Simulation summary

[HISS] monoclinic lutetium disilicate (P21/c, #14): calculated band gap = 7.6 eV; vs measured: Lu2Si2O7 (C2/m): optical gap = 7.15 eV (10 K, exciton peak in synchrotron VUV luminescence excitation)
[r2SCAN] SrMgAg2Al2 (P-3m1): calculated band gap = 0.0 eV
[PBEsol] monoclinic V3Zn6Al2Ga (C2/m, #12), under 2 GPa pressure: calculated band gap = 0.0 eV
[HSE06] Bi2O1.875S1.125 (P21/c), random alloy (remark: The cell didn't keep the structure that is given, since its atoms moved up to 2.2 Å from their sites, so its values are those of a distorted form): calculated band gap = 2.4 eV
[HISS] Cu2Al3 (I4/mmm): calculated band gap = 0.0 eV
[HSE06] tetragonal K2HgSe2 (I4/mmm, #139): calculated band gap = 2.5 eV
[HSE06] triclinic C26H36N2O2 (P-1, #2): calculated band gap = 4.6 eV
[r²SCAN+rVV10] KPdScCl6 (P312): calculated band gap = 1.5 eV